Computed values

compound & space group & system & theory & remark & result & observed \\
\hline
C$_{14}$H$_{18}$F$_2$N$_6$O$_6$ & P$\bar{1}$ & - & r²SCAN+rVV10 & - & distance to the convex hull 184 meV per atom; cohesive energy 4.78 eV atom⁻¹; D$_{calc}$ 1.67 g/cm^3 & - \\
Lu$_2$BaO$_4$(410) slab & Pnma & - & r²SCAN+rVV10 & - & specific surface energy 1.45 J m-2 & - \\
ThZn3Ga & I4mm & - & DFT-r2SCAN & - & bulk resistivity times mean free path along the axis where the product is largest 17.0 ×10⁻¹⁶ Ω m² & - \\
Bi3SbS2Te4 & R3m & - & HSE06+D3 & - & volume per atom 31.0 Å³ per atom & - \\
BiLaTeO$_6$ & P2$_1$2$_1$2$_1$ & temperature: 300 & DFT-r2SCAN & - & κ$_L$,c(300 K) from DFT (r2SCAN) + phonon BTE 1.45 W/(m·K) & - \\
Na3Mn2PuO6 & C2/m & - & r²SCAN+U & - & main component V$_{zz}$ of the EFG tensor at Mn 1.75 ×10²¹ V/m²; Mn quadrupolar asymmetry parameter η$_Q$ 0.14; size of the Mn NMR quadrupolar coupling C$_Q$ 14.0 MHz; highest Mn NQR frequency 4.18 MHz & - \\
fluorite-type SrCl$_2$ & - & - & r²SCAN0 & - & volume per atom 28.3 Å³ per atom & volume 28.30 Å³/atom (diffraction) \\
Al$_2$GaIn$_5$Sb$_8$ & Cm & (001) biaxial strain, ε = +1% & DFT-PBEsol & - & volume per atom 25.7 Å³ per atom & - \\
CaSrCsO$_6$Br & R3 & fixed CsSrCaO$_6$I cell & DFT-PBEsol & - & conduction-band effective mass 0.81 m0 & - \\
amorphous Si44N32C24 at 2.489 g/cm³ & - & - & r²SCAN+rVV10 & a learned potential made the glass & phonon heat capacity C$_v$(500 K) in the harmonic approximation 1.01 J/g·K; phonon heat capacity C$_v$(600 K) in the harmonic approximation 1.07 J/g·K & - \\
ZrSc$_3$As$_4$ & Cmmm & - & DFT-r2SCAN & - & nearest-neighbour Sc–As distance 2.73 Å; nearest-neighbour Zr–As distance 2.73 Å & - \\
filled skutterudite PrOs$_{4}$Sb$_{12}$ & - & - & DFT-r2SCAN & - & modulus of rigidity 61.0 GPa; modulus of elasticity in tension 154 GPa; Poisson ratio (ν) 0.27; D$_{calc}$ 9.55 g/cm^3; bulk modulus 110 GPa; universal anisotropy index A^U 0.40 & - \\